r2SCAN meta-GGA gives AlPd6Ba2B [No. 166] an E above hull of 89 meV/atom, a cohesive energy per atom of 4.43 eV/atom, a density of states at the Fermi level of 0.42 per eV per atom, a Sommerfeld constant without mass enhancement of 9.8 mJ/(mol K²) and a theoretical density of 8.06 g/cc.

r2SCAN meta-GGA predicts that Au11NiSr [No. 12] has an E above hull of 24 meV/atom, a cohesive energy per atom of 3.59 eV/atom, a density of states at the Fermi level of 0.32 per eV per atom, a Sommerfeld constant without mass enhancement of 9.8 mJ/(mol K²), a theoretical density of 15.75 g/cc and a heat of formation with spin-orbit effects included of -0.200 eV/atom.

r2SCAN meta-GGA predicts that Al2MnTi [No. 123] has an E above hull of 8 meV/atom, a cohesive energy per atom of 4.16 eV/atom, a density of states at the Fermi level of 0.58 per eV per atom, a Sommerfeld constant without mass enhancement of 5.48 mJ/(mol K²) and a theoretical density of 4.28 g/cc.

r2SCAN meta-GGA predicts that EuCu4As2 [R-3m] has an E above hull of 24 meV/atom, a cohesive energy per atom of 3.80 eV/atom, a density of states at the Fermi level of 0.33 per eV per atom, a Sommerfeld constant without mass enhancement of 5.53 mJ/(mol K²) and a theoretical density of 8.14 g/cc.

r2SCAN meta-GGA predicts that CsCl-type AuSc has an E above hull of 0.0 meV/atom, a cohesive energy per atom of 4.58 eV/atom, a density of states at the Fermi level of 0.59 per eV per atom, a Sommerfeld constant without mass enhancement of 2.76 mJ/(mol K²), a theoretical density of 10.37 g/cc and a heat of formation with spin-orbit effects included of -0.888 eV/atom. Experiment gives it a formation enthalpy of -152 kJ/mol.

r2SCAN meta-GGA predicts that PdMgSr [No. 62] has an E above hull of 0.0 meV/atom, a cohesive energy per atom of 3.07 eV/atom, a density of states at the Fermi level of 0.40 per eV per atom, a Sommerfeld constant without mass enhancement of 2.82 mJ/(mol K²) and a theoretical density of 4.84 g/cc.

r2SCAN meta-GGA gives RhZrHfSc [No. 99] an E above hull of 64 meV/atom, a cohesive energy per atom of 5.87 eV/atom, a density of states at the Fermi level of 0.79 per eV per atom, a Sommerfeld constant without mass enhancement of 7.44 mJ/(mol K²), a theoretical density of 8.61 g/cc and a heat of formation with spin-orbit effects included of -0.487 eV/atom.

r2SCAN meta-GGA gives Rh2Ni2La3As4 [No. 164] an E above hull of 59 meV/atom, a cohesive energy per atom of 5.05 eV/atom, a density of states at the Fermi level of 0.46 per eV per atom, a Sommerfeld constant without mass enhancement of 12.0 mJ/(mol K²) and a theoretical density of 7.68 g/cc.

r2SCAN meta-GGA predicts that ZnCu3Ni6 [No. 8] has an E above hull of 97 meV/atom, a cohesive energy per atom of 4.06 eV/atom, a density of states at the Fermi level of 0.82 per eV per atom, a Sommerfeld constant without mass enhancement of 19.4 mJ/(mol K²) and a theoretical density of 9.08 g/cc.

r2SCAN meta-GGA predicts that Zn2Ni5Fe [No. 139] has an E above hull of 30 meV/atom, a cohesive energy per atom of 4.02 eV/atom, a density of states at the Fermi level of 0.36 per eV per atom, a Sommerfeld constant without mass enhancement of 6.88 mJ/(mol K²) and a theoretical density of 8.86 g/cc.

r2SCAN meta-GGA gives LaRh2Sn [Pmmn] an E above hull of 50 meV/atom, a cohesive energy per atom of 5.27 eV/atom, a density of states at the Fermi level of 0.50 per eV per atom, a Sommerfeld constant without mass enhancement of 4.72 mJ/(mol K²), a theoretical density of 8.88 g/cc and a heat of formation with spin-orbit effects included of -0.747 eV/atom.

r2SCAN meta-GGA gives Sn4PtRh2 [No. 166] an E above hull of 33 meV/atom, a cohesive energy per atom of 4.69 eV/atom, a density of states at the Fermi level of 0.36 per eV per atom, a Sommerfeld constant without mass enhancement of 5.88 mJ/(mol K²), a theoretical density of 10.21 g/cc and a heat of formation with spin-orbit effects included of -0.452 eV/atom.

r2SCAN+rVV10 predicts that La4BiSb2 [I-42d] has an E above hull of 10 meV/atom, a cohesive energy per atom of 4.85 eV/atom, a density of states at the Fermi level of 1.09 per eV per atom, a Sommerfeld constant without mass enhancement of 17.92 mJ/(mol K²), a theoretical density of 7.25 g/cc and a heat of formation with spin-orbit effects included of -1.262 eV/atom.

r2SCAN meta-GGA predicts that MoFeSi [Pnma] has an E above hull of 31 meV/atom, a cohesive energy per atom of 5.29 eV/atom, a density of states at the Fermi level of 0.52 per eV per atom, a Sommerfeld constant without mass enhancement of 3.66 mJ/(mol K²) and a theoretical density of 7.63 g/cc.

r2SCAN+rVV10 predicts that TiMn2Te6 [No. 12] has an E above hull of 29 meV/atom, a cohesive energy per atom of 3.51 eV/atom, a density of states at the Fermi level of 0.43 per eV per atom, a Sommerfeld constant without mass enhancement of 9.09 mJ/(mol K²), a theoretical density of 6.20 g/cc and a heat of formation with spin-orbit effects included of -0.523 eV/atom.

r2SCAN meta-GGA predicts that Ni2Y5Sb [No. 140] has an E above hull of 16 meV/atom, a cohesive energy per atom of 4.61 eV/atom, a density of states at the Fermi level of 0.81 per eV per atom, a Sommerfeld constant without mass enhancement of 15.20 mJ/(mol K²), a theoretical density of 5.81 g/cc and a heat of formation with spin-orbit effects included of -0.555 eV/atom.

r2SCAN meta-GGA predicts that Sc4PtCu3 [R-3m] has an E above hull of 0.0 meV/atom, a cohesive energy per atom of 4.74 eV/atom, a density of states at the Fermi level of 0.62 per eV per atom, a Sommerfeld constant without mass enhancement of 11.68 mJ/(mol K²), a theoretical density of 6.86 g/cc and a heat of formation with spin-orbit effects included of -0.559 eV/atom.

r2SCAN meta-GGA gives TaVMo2 [P4/mmm] an E above hull of 41 meV/atom, a cohesive energy per atom of 6.11 eV/atom, a density of states at the Fermi level of 0.62 per eV per atom, a Sommerfeld constant without mass enhancement of 5.88 mJ/(mol K²), a theoretical density of 11.35 g/cc and a heat of formation with spin-orbit effects included of -0.136 eV/atom.

r2SCAN meta-GGA predicts that ErPt2Sn [P63/mmc] (remark: 4f levels left out) has an E above hull of 0.0 meV/atom, a density of states at the Fermi level of 0.42 per eV per atom, a Sommerfeld constant without mass enhancement of 4.00 mJ/(mol K²), a theoretical density of 14.18 g/cc and a heat of formation with spin-orbit effects included of -1.079 eV/atom.

r2SCAN meta-GGA gives AlCr2B2 [No. 127] an E above hull of 23 meV/atom, a cohesive energy per atom of 4.96 eV/atom, a density of states at the Fermi level of 0.42 per eV per atom, a Sommerfeld constant without mass enhancement of 5.00 mJ/(mol K²) and a theoretical density of 5.58 g/cc.

r2SCAN meta-GGA predicts that InAg2PdMg4 [No. 166] has an E above hull of 22 meV/atom, a cohesive energy per atom of 2.70 eV/atom, a density of states at the Fermi level of 0.28 per eV per atom, a Sommerfeld constant without mass enhancement of 5.28 mJ/(mol K²) and a theoretical density of 6.03 g/cc.

r2SCAN meta-GGA predicts that Fe7Ge [I4/mmm] has an E above hull of 66 meV/atom, a cohesive energy per atom of 4.55 eV/atom, a density of states at the Fermi level of 0.50 per eV per atom, a Sommerfeld constant without mass enhancement of 9.36 mJ/(mol K²) and a theoretical density of 7.93 g/cc.

r2SCAN meta-GGA predicts that type-I clathrate Ba4Si23 has an E above hull of 71 meV/atom, a cohesive energy per atom of 4.41 eV/atom, a density of states at the Fermi level of 0.58 per eV per atom, a Sommerfeld constant without mass enhancement of 37.0 mJ/(mol K²) and a theoretical density of 3.58 g/cc. When it is measured, the Sommerfeld coefficient is 61.8 mJ/(mol K²) (from 1.5 to 5 K, from the normal-state specific heat, on a polycrystal).

r2SCAN meta-GGA predicts that GaPdMg2 [No. 194] has an E above hull of 0.0 meV/atom, a cohesive energy per atom of 3.09 eV/atom, a density of states at the Fermi level of 0.27 per eV per atom, a Sommerfeld constant without mass enhancement of 2.56 mJ/(mol K²) and a theoretical density of 5.20 g/cc.